Simulation summary

When SrCuTeF in #129 is calculated with r2SCAN + spin-orbit coupling, the intrinsic σ/τ along the a axis at 900 K is 0.00024 ×10¹⁸ per Ω m s and the intrinsic electrical conductivity in the c direction divided by the relaxation time at 900 K is 2.9e-05 ×10¹⁸ per Ω m s.
We ran DFT (r2SCAN) on Ni2NbSn in Fm-3m and found that its pressure coefficient dω/dp of the highest optical phonon is 2.0 cm-1/GPa, its γi of the highest-frequency mode is 2.02, its minimum mode Grüneisen parameter for frequencies at or above 50 cm-1 is 2.02 and its bulk modulus is 188 GPa.
We ran hybrid HSE06, quasi-harmonic to first order on ilmenite-type ZnMnO3 and found that its coefficient of linear thermal expansion αL at room temperature, averaged over directions (HSE06 hybrid functional) is 8.2 ppm/K, its mean linear thermal expansion coefficient from 300 to 1000 K calculated with HSE06 is 9.8 ppm/K, its thermodynamic Grüneisen parameter at room temperature calculated with the HSE06 hybrid functional is 1.41 and its rate of pressure rise with temperature at constant volume (HSE06, 300 K) is 4.38 MPa/K.
When a cubic LaCd(111)/tetragonal Li2CN2(101) junction is calculated with r2SCAN+rVV10, the shortest film–substrate distance is 2.67 Å and the interface dipole potential step ΔV is 0.80 eV.
We ran DFT (r2SCAN) on MnCu4Ga in #65 and found that its elastic constant C11 is 259 GPa, its elastic constant C12 is 118 GPa, its elastic constant C13 is 34.8 GPa, its elastic constant C22 is 178 GPa, its elastic constant C23 is 123 GPa and its elastic constant C33 is 262 GPa.
When CoRu2Al2 in #44 is calculated with DFT (r2SCAN), the crystal density is 8.018 g/cm3, the mean nearest-neighbour distance is 2.513 Å, the lattice parameter a is 2.735 Å, the b is 3.699 Å, the lattice parameter c is 12.90 Å and the average distance from the Ru site to its first coordination shell is 2.732 Å.
We ran DFT (r2SCAN) on LaNi2Al3 in #191 and found that its V/N is 16.8 Å³/atom. In experiments on LaNi2Al3 (Cmcm), the volume is 17.06 Å³/atom (diffraction).
We ran hybrid DFT (HSE06) on Zr2AgAl in #123 (+0.5% uniaxial strain along [110]) (remark: doubtful: the average over energy may be far from the value at the Fermi level itself, and can even change the other way) and found that its DOS near EF (about ±0.2 eV) is 0.626 states/eV per atom.
We ran DFT (r2SCAN) on amorphous Hf0.73Si0.27O2 (remark: a learned potential made the glass) and found that its low-frequency dielectric constant is 14.072.
When CuAlTeSe in #9 is calculated with DFT (r2SCAN), the electron effective mass is 0.15 m0.
We ran r2SCAN+U on 2H delafossite AgCoO2 (at 300 K) and found that its κ_lat is 81 W/(m·K), its lattice thermal conductivity κ_pure of isotopically pure material is 82 W/(m·K), its lattice thermal conductivity of a polycrystal with 100 nm grains is 42 W/(m·K), its lattice contribution to the thermal diffusivity is 29 mm²/s, its constant-volume heat capacity is 2.78 MJ/(m³ K) and its heat-capacity-weighted mean anharmonic linewidth relative to frequency (%) is 0.40.
We ran HSE06+D3(BJ) on MgAlBF8 in #8 and found that its Voigt–Reuss–Hill shear modulus is 16.68 GPa, its E_Hill is 41.75 GPa, its maximum zone-centre vibrational frequency of the computational cell is 1191 cm-1 and its Poisson's ratio (Voigt–Reuss–Hill average) is 0.252.